Calculated properties

compound  space group  case  theory  remark  mean atomic volume [A^3/atom]  experiment
tetragonal TlS  I4/mcm  -  revPBE+D3  -  26  volume 25.76 Å³/atom (diffraction)
TlMgSbBr6  P312  external pressure of 2 GPa  SevenNet-0 (machine-learned potential)  -  33  -
Fe3CoMn2  P4/mmm  external pressure of 10 GPa  GGA-PBEsol  doubtful  10  -
TlY5Te5  C2/m  -  r²SCAN  -  32  -
Cs2HgGeSe4  I-42m  -  PET-OMAD-S (machine-learned potential)  -  31  -
MgMnN2  Pna21  without spin polarization  r²SCAN  -  11  -
Zr2Te  P-3m1  -  SevenNet-l3i5 (machine-learned potential)  -  24  -
BeZn3Te4  P-43m  +0.75% biaxial strain in the (111) plane  GGA-PBEsol  -  27  -
CsSnH  Ama2  -  GGA-PBEsol  -  33  -
SbRhF6  R-3  -  SevenNet-0 (machine-learned potential)  -  15  -
Rb2KInCl4  P2/m  -  r²SCAN+rVV10  -  33  -
Nd6Si4S17  P-1  -  r²SCAN  -  23  -
AgInTeSe  I212121  -  r²SCAN+rVV10  -  30  -
Ga3SbAs2  I-4m2  -  GGA-PBEsol  -  25  -
cubic BaFeO3  Pm-3m  -  TM  -  12  BaFeO3 (R3m): volume 13.08 Å³/atom (293 K, diffraction)
CuO  P42/mmc  -  r²SCAN  -  11  CuO (C2/c): volume 10.13 Å³/atom (diffraction)
Pt3Cu12Au  P4/mmm  -  r²SCAN  -  13  -
Y6Bi3Sb2Se  C2/m  -  r²SCAN+rVV10  -  29  -
BaMgAl  I4/mmm  +2% uniaxial deformation along [110]  AM05  -  31  -
V2WRu5  Pbam  -  r²SCAN  -  14  -
Zr3Au  P4/mmm  -  LDA  -  20  Zr3Au (Pm-3n): volume 20.64 Å³/atom (diffraction)
Zr2AlC MAX phase  -  -  HISS+SOC  -  17  -
ScIBr3  P-1  -  r²SCAN+rVV10  -  38  -
LuVNO  P4/mmm  under biaxial strain of +1.5% in the (001) plane  r²SCAN  -  12  -
HfCdGa2  P4/mmm  -  optB88-vdW  -  19  -
Pd2AuAl3  P4/mmm  -  r²SCAN  -  15  -
α-SnS  -  under biaxial strain of +1.5% in the (001) plane  HSE  -  26  unstrained SnS (Pnma): volume 24.54 Å³/atom (diffraction)
Sr2CaSnSe4  P2/m  -  r²SCAN  -  29  -
ErCo6Ge6  P6/mmm  -  r²SCAN  -  13  -
YOsH6  R-3m  -  LDA  -  8  -
Ba2ZnIn7  P-4m2  -  r²SCAN+rVV10  -  28  -
Ho3Ir3Ga8  Immm  -  r²SCAN  -  18  -